According to r²SCAN, PbSc$_3$C in Pm$\bar{3}$m, cubic has a wavelength at the reflectance minimum of 440 nm and a reflectance at the dip minimum of 41 %.

According to r²SCAN, ZnAsF$_7$ in Imma, orthorhombic has a static dielectric constant ε$_0$ of 5.8.

According to r²SCAN, Ba2Mg3H10 in C2/m has a theoretical energy gap of 3.61 eV.

According to v2-sregTM, a (10$\bar{1}$0) thin film of Zn$_3$AuPt$_2$Y$_3$ (t ≈ 13 Å, outermost Y atoms replaced with La) has an E$_{vac}$ − E$_F$ of 2.84 eV.

According to PBEsol, a neutral tantalum vacancy in CuTaGe$_2$ in P4/nmm, tetragonal (32-atom simulation cell) has an electronic density of states near the Fermi level (within about 0.4 eV) of 0.271 states/eV per atom.

At the r²SCAN level, beta-CdC$_2$O$_4$ shows a root-mean-square displacement of Cd along one axis at 298 K of 0.106 angstrom, a root-mean-square displacement of C along one axis at 298 K of 0.095 angstrom and a root-mean-square displacement of O along one axis at 298 K of 0.115 angstrom.

According to r2SCAN+rVV10, GeSiS3 in P21/c (at 600 K) has a median group speed of heat-carrying modes in the direction of poorest heat conduction of 1.6 km s⁻¹ and a median lifetime of heat-carrying phonons along the direction of lowest thermal conductivity of 13 ps.

At the r2SCAN+rVV10 with HSE06 band edges level, a WB$_2$(0001)/Cu$_2$CdGeTe$_4$(001) stack (remark: this method failed a lab check: a barrier's change between two metals on one substrate) shows an n-type SBH of 0.373 eV and a p-type SBH of 0.152 eV.

According to HSE06, PuTm$_3$Cs$_3$S$_8$ in R$\bar{3}$m, rhombohedral (remark: 4f levels left out) has a theoretical energy gap of 1.93 eV.

According to r²SCAN, GaZn$_4$Rh in C2/c, monoclinic has a color coordinate L* of 81, an a* value of 0.00, a CIELAB b* of 4 and a chroma C* of 4.

At the r2SCAN+rVV10 level, C$_{26}$H$_{34}$Ag$_2$N$_{10}$O$_6$ in P$\bar{1}$, triclinic shows a single-crystal elastic constant C24 of 1.2 GPa, a single-crystal elastic constant C25 of -0.3 GPa, a single-crystal elastic constant C26 of 6.9 GPa, a single-crystal elastic constant C34 of -1.3 GPa, a single-crystal elastic constant C35 of 0.0 GPa and a single-crystal elastic constant C36 of 0.2 GPa.

At the r²SCAN level, a (10$\bar{1}$0) thin film of Zn$_2$RuSi (~10 Å thick, indexed on the ordered crystal's axes) shows a theoretical energy gap of 0.00 eV.

According to N12, MgFe2O3 in Immm (on the lattice of MgCu2O3) has a net spin moment of 1.32 μB/atom.

At the r²SCAN level, ZnAuPt$_2$ in Pmm2, orthorhombic (same cell size and shape as Pt$_2$CuZn) shows an electronic density of states near the Fermi level (within about 0.2 eV) of 0.371 states/eV per atom, an avg. Fermi velocity v$_F$ of 6.979 10⁵ m/s, an isotropically averaged Drude plasma energy of 6.251 eV and a directionally averaged resistivity–mean free path product of 10.17 10⁻¹⁶ Ω m².

At the r2SCAN+rVV10 with HSE06 band edges level, antisite indium on the tellurium sublattice in InScTe$_3$ in Cmc2$_1$, orthorhombic (under growth conditions most conducive to the defect, on the 4a site at (0, 0.06, 0.75)) (remark: further charges may be stable) shows a defect formation energy at mid-gap of 2.17 eV.

At the r²SCAN level, a-Si$_{0.55}$Ta$_{0.39}$Y$_{0.06}$O$_{2.17}$ (remark: a learned potential made the glass) shows an E$_{form}$ of -2.979 eV per atom.

According to r²SCAN, InPt$_4$MgSc$_2$ in P4/mmm, tetragonal has a real part of the relative permittivity at 633 nm of -9.2 and a dielectric loss factor ε″ at 633 nm wavelength of 6.0.

At the r²SCAN level, HfPt2 in I4/mmm shows an electronic density of states near the Fermi level (within about 0.2 eV) of 0.500 states/eV per atom, an avg. Fermi velocity v$_F$ of 4.587 10⁵ m/s, an isotropically averaged Drude plasma energy of 4.853 eV, a basal-plane Drude plasma energy ħω_p of 5.008 eV, a free-carrier plasma energy in the c direction of 4.526 eV and a directionally averaged resistivity–mean free path product of 12.76 10⁻¹⁶ Ω m².

At the r2SCAN+rVV10 level, Sn$_2$AuCuSe$_4$ in Fmm2, orthorhombic shows an imaginary part of the dielectric constant due to interband transitions at 0.5 eV of 66, an imaginary part of the dielectric constant due to interband transitions at 0.75 eV of 26, an imaginary part of the dielectric constant due to interband transitions at 1 eV of 10, an imaginary part of the dielectric constant due to interband transitions at 1.25 eV of 4.5, an imaginary part of the dielectric constant due to interband transitions at 1.5 eV of 3.7 and an imaginary part of the dielectric constant due to interband transitions at 2 eV of 5.3.

At the r2SCAN+U level, Co$_2$ZnF$_6$ in P$\bar{3}$1m, trigonal shows a conduction-band effective mass of 0.67 m_0.

At the r2SCAN with spin–orbit coupling level, GaNi$_2$Hf$_2$Sb in I$\bar{4}$2d, tetragonal shows a valence-band Δ$_{SO}$ of 0.10 eV, a valence-band spin splitting Δ$_v$ of 0.00 meV, a k-linear spin-splitting coefficient of the valence band of 0.07 eV Å and a conduction-band spin splitting of 0.00 meV.

According to r²SCAN, MgCdSSe in P3m1 (at 4 GPa) has a lowest zone-center optical phonon frequency (negative if imaginary) of 48.47 1/cm, an average lattice thermal conductivity at 300 K of 6.564 W/m-K, a phonon thermal conductivity κ$_{ph}$ in the plane normal to c at 300 K of 7.414 W/m-K, a c-axis lattice thermal conductivity at 300 K of 4.863 W/m-K and an isotopically pure lattice thermal conductivity κ$_{pure}$ at 300 K, averaged over x, y and z of 6.717 W/m-K.

According to r²SCAN, PtCs$_2$F$_6$ in P$\bar{3}$m1, trigonal (remark: without LO-TO splitting) has an ω$_{max}$(Γ) of 578 1/cm. In the lab, it shows a highest zone-centre phonon of 590.7 cm⁻¹ (low-temperature Raman).

According to r²SCAN, the (21$\bar{3}$0) facet of Nb$_4$BaO$_{11}$ in P6$_3$22, hexagonal has an E$_{surf}$ of 0.87 J m-2.